Calculated properties

r²SCAN with HSE06 band edges run on ZnInGaO4 (IGZO) in #160, substitutional Mg impurity at the In site (Mg_In) finished: unpaired electrons (charge +1) = 0.00, unpaired electrons (charge 0) = 1, unpaired electrons (charge -1) = 0.00
PBEsol run on As2Ni2Sr in #139 finished: formation energy = -0.7 eV per atom
r²SCAN+rVV10 run on ordered TiSe1.5S0.5 in #6 finished: colour CIELAB (L*) = 68, colour CIELAB (a*) = 11, colour CIELAB (b*) = 14, colour CIELAB (C*) = 18
r2SCAN run on AlN2V4Zn in #187 finished: quadrupole coupling size (Al) = 13.0 MHz, highest NQR line (Al) = 3.89 MHz, field gradient Vzz (N) = 0.31 ×10²¹ V/m², field gradient's asymmetry (N) = 0.49, quadrupole coupling size (N) = 0.155 MHz, highest NQR line (N) = 0.135 MHz
r2SCAN run on In3N3Sc4Zr2 in #15 finished: resistivity times mean free path along worst axis = 86.5 ×10⁻¹⁶ Ω m²
r2SCAN run on Ag2HfPd9 in #123 finished: states at Fermi level with spin-orbit coupling = 0.72 per eV per atom
r2SCAN run on ordered GaSb0.5P0.5 in #122, T = 300 K finished: lattice thermal conductivity within one 100 nm grain (a) = 9.2 W/(m K), lattice thermal conductivity within one 100 nm grain (b) = 9.2 W/(m K), lattice thermal conductivity within one 100 nm grain (c) = 7.4 W/(m K)
r²SCAN0 run on layered perovskite SRO214 in #139 finished: Debye temperature = 516 K [measured: Debye temperature 410 K (calorimetric, T^3 term of the specific heat)]
r²SCAN + spin-orbit coupling run on H2ILa in #166 finished: valence spin splitting = 0.00 meV, valence spin splitting coefficient α = 0.00 eV Å, conduction spin splitting = 0.00 meV, conduction spin splitting coefficient α = 0.00 eV Å
r²SCAN+rVV10 run on AcRbS4V in #11 finished: mean electron effective mass = 18.00 electron masses
HSE06 run on Rb2UF6 in Cmcm, (021) surface, ending in F over Rb and 3 F, from the bulk band edges finished: surface electron affinity = 1.8 eV
r²SCAN+rVV10 run on CuAu3 (110)/Bi2Al4O9 (010) interface (remark: this method failed a lab check: work of separation) finished: work of separation = 0.57 J/m²
r²SCAN+rVV10 run on LaRh (010)/monoclinic MoO2 (010) interface finished: work of separation = 1.84 J/m², shortest distance across = 2.10 Å, contact potential = -3.31 eV
r²SCAN+rVV10 shifted to the HSE06 gap run on C10H15NO2 in #2 finished: onset of direct absorption at 1 per μm = 3.59 eV, computed onset above band gap = 0.04 eV, onset of direct absorption at 10 per μm = 3.65 eV, direct absorption at 589 nm = 0.00 per μm, efficiency of an ideal solar cell 0.5 μm thick by direct absorption = 0.9 %
a model fitted to full electron-phonon transport (PBEsol, on bands fitted to HSE06's, with spin-orbit coupling) run on 6H-carborundum finished: best power factor with holes, as a mean over directions, by a model fitted to full matrix elements = 48 μW/(cm K²)
r2SCAN run on ReTaVW5 in #160 finished: volume = 16 Å³ per atom
r2SCAN run on CrLiS4Zr in #74 finished: net magnetic moment = 0.0 μB per atom
r²SCAN+SOC run on CF2LuSc in #12 (remark: doubtful: it includes the strain energy of another functional's geometry) finished: formation energy = -2.7 eV per atom
PBEsol run on Au2Pd3Zr in #65, under biaxial strain of -2% in the (001) plane (remark: without LO-TO splitting) finished: highest zone-center phonon frequency = 211 cm⁻¹
r2SCAN run on Y3Se2 in R-3m finished: density = 5.31 g/cm³, energy above competing phases = -9 meV/atom, cohesive energy = 5.10 eV/atom, states at Fermi level = 0.54 per eV per atom
HSE06 run on LiZnGaO3 in C222 finished: computed band gap = 3.9 eV
r2SCAN run on GeSi2Sr2 in #12 finished: states at the Fermi level per eV per atom of its element (Sr 4d) = 0.34, states at the Fermi level per eV per atom of its element (Ge 4s) = 0.075, states at the Fermi level per eV per atom of its element (Ge 4p) = 0.24, states at the Fermi level per eV per atom of its element (Si 3p) = 0.38
r2SCAN run on Cs6Ag2O in P63mc finished: field gradient Vzz (O) = 0.01 ×10²¹ V/m²
r²SCAN with HSE06's shift run on amorphous Ge13Sb25Se42Si20 (remark: a learned potential made the glass) finished: refractive index at 1550 nm = 3.329